Computed values

HSE06 + spin-orbit coupling gives electron carriers in HP-Bi2O3 a peak τ-scaled power factor σS²/τ at 300 K under the constraint abs(S) ≥ 100 μV K⁻¹ of 2.4 ×10¹⁰ W/(m K² s), a peak τ-scaled power factor σS²/τ at 600 K under the constraint abs(S) ≥ 100 μV K⁻¹ of 6.7 ×10¹⁰ W/(m K² s) and a peak τ-scaled power factor σS²/τ at 900 K under the constraint abs(S) ≥ 100 μV K⁻¹ of 18 ×10¹⁰ W/(m K² s).

DFT-r2SCAN predicts that tetragonal Ir2SrSb2 (P4/nmm) has a d ln M/d ln V of 7.81 and a K of 114 GPa.

DFT-r2SCAN gives orthorhombic In2AuYb (Cmcm) an Yb-5d N(E_F) per eV per Yb atom of 0.38, an Yb-4f N(E_F) per eV per Yb atom of 0.96, an Au-5d N(E_F) per eV per Au atom of 0.050, an In-5s N(E_F) per eV per In atom of 0.031 and an In-5p N(E_F) per eV per In atom of 0.24.

r²SCAN + spin-orbit coupling predicts that electron carriers in monoclinic Ba2GeAs2 (P2_1/c) (remark: The undoped crystal's own electrons and holes change the coefficient by 10 μV/K or more up to 10¹⁸ per cm³ at 600 K and up to 10¹⁹ at 900 K, and the second set's often at heavier doping and lower temperature too. Those values hang on the gap, and on giving electrons and holes the same relaxation time. r2SCAN usually makes a gap too narrow. HSE06 gives these bands a gap of 0.91 eV) has a 600 K Seebeck coefficient when doped to 1e+18 carriers per cubic centimeter of -602 μV K⁻¹, a 600 K Seebeck coefficient when doped to 1e+19 carriers per cubic centimeter of -428 μV K⁻¹, a 600 K Seebeck coefficient when doped to 1e+20 carriers per cubic centimeter of -232 μV K⁻¹ and a 600 K Seebeck coefficient when doped to 1e+21 carriers per cubic centimeter of -56 μV K⁻¹.

DFT-r2SCAN predicts that rhombohedral Li8PoO6 (R-3) has a distance to the convex hull of 17 meV atom⁻¹, a cohesive energy E_c of 3.95 eV atom⁻¹, a mass per unit volume of 4.15 g cm⁻³ and a formation energy E_f calculated with spin–orbit coupling (SOC) of -1.782 eV atom⁻¹.

GW (G₀W₀@r²SCAN) gives Li2O (P42/mnm) a calculated electronic band gap of 5.92 eV. In experiments on Li2O (Fm-3m), the band gap is 8.0 eV.

DFT-r2SCAN gives monoclinic Pd2BaS4 (P2_1/m) a distance to the convex hull of 0.0 meV atom⁻¹, a cohesive energy E_c of 4.16 eV atom⁻¹ and a mass per unit volume of 5.05 g cm⁻³.

DFT-HSE06 gives tetragonal Ag2SrS2 (I4_1/amd) (+1% axial strain in the [110] direction) an average volume per atom of 24.4 A^3/atom.

DFT-r2SCAN predicts that Hf2Ti4Ga3C3 (C2/c) has an electric field gradient (EFG) V_zz at hafnium nuclei of 11.2 ×10²¹ V/m², a hafnium electric field gradient (EFG) asymmetry parameter of 0.01, a magnitude of C_Q(Hf) of 916 MHz and a highest zero-field quadrupole resonance frequency of the Hf nuclei of 196 MHz.

DFT-r2SCAN predicts that the (110) surface of RbNdW2O8 (C2/c) (ending in O over 2 O) (remark: 4f levels left out) has a filled surface-state level above E_v of 0.53 eV and an azimuthally averaged tensile surface stress of 1.2 N/m.

DFT-r2SCAN predicts that orthorhombic MnMoV2B4 (Pmm2) has a ρλ product along the least favorable axis of 43.1 ×10⁻¹⁶ Ω m².

DFT-r2SCAN predicts that tetragonal In5IrY (P4/mmm) has an electric field gradient (EFG) V_zz at yttrium nuclei of -0.38 ×10²¹ V/m² and an yttrium electric field gradient (EFG) asymmetry parameter of 0.00.

DFT-r2SCAN predicts that Heusler SnNi2Lu has a density of electronic states g(E) within roughly 0.2 eV on either side of the Fermi level of 0.609 states/eV per atom, a mean Fermi speed of 4.058 10⁵ m/s, a Voigt–Reuss–Hill shear modulus of 47.14 GPa, an isotropic Young's modulus in the Voigt–Reuss–Hill (VRH) scheme of 126.4 GPa, a single-crystal elastic constant C11 of 186.1 GPa and a single-crystal elastic constant C12 of 105.3 GPa.

r²SCAN+D3(BJ) gives monoclinic VB2F8 (C2/m) (remark: without LO-TO splitting) a highest Γ-point phonon frequency of 1237 cm⁻¹.

r²SCAN+U predicts that CaCu(AsO4)(OH) (P212121) has a distance to the convex hull of 0.0 meV atom⁻¹ and a mass per unit volume of 4.34 g cm⁻³. Experiment gives it a density of 4.33 g/cm³ (higginsite, single crystal).

DFT-r2SCAN gives monoclinic SnAu4Ba (C2/m) an abs. cross section per particle volume (small sphere in water, 400–700 nm) of 23 μm²/μm³ and an abs. cross section per particle volume (small sphere in water, 700–1350 nm) of 4.9 μm²/μm³.

DFT-HSE06 predicts that tetragonal Pt3Hf5 (P-4m2) has a formation energy of -0.78 eV atom⁻¹.

r²SCAN+rVV10 predicts that orthorhombic CrAsSe3 (Pnma) has a m(Cr) of 2.88 μ_B and a m(As) of 0.04 μ_B.

DFT-r2SCAN predicts that monoclinic Pd2Ni2Ti3As4 (Pm) has a nearest-neighbour bond length d(Ni–As) of 2.31 angstrom, a nearest-neighbour bond length d(Pd–As) of 2.45 angstrom and a nearest-neighbour bond length d(Ti–As) of 2.55 angstrom.

r²SCAN+rVV10 gives monoclinic GdSbAt6 (C2) a Sb 5p orbital occupancy per atom of 2.5, an occupied Sb 5p band center relative to the valence band maximum of -3.43 eV, an At 6p orbital occupancy per atom of 5.2 and an occupied At 6p band center relative to the valence band maximum of -1.61 eV.

r²SCAN+rVV10 gives pyrite-type PdSb2(100)/rock-salt SrPo(100) (remark: this method failed a lab check: work of separation) a work of interfacial separation of 0.63 J m-2.

DFT-r2SCAN predicts that LaRu2As2 (I4/mmm) has a vibrational free energy at 50 K of 29 meV atom⁻¹, a vibrational free energy at 100 K of 24 meV atom⁻¹, a vibrational free energy at 200 K of 3 meV atom⁻¹, a vibrational free energy at 298 K of -29 meV atom⁻¹, a vibrational free energy at 600 K of -170 meV atom⁻¹ and a vibrational free energy at 1000 K of -417 meV atom⁻¹.

r²SCAN+U+rVV10 predicts that monoclinic CoNi5Br12 (C2/m) has an electron effective mass m* of 4.80 m_0.

OFR2 predicts that orthorhombic Hg2ZnTe3 (Cmc2_1) (remark: doubtful: it includes the strain energy of another functional's geometry) has a formation energy of -0.26 eV atom⁻¹.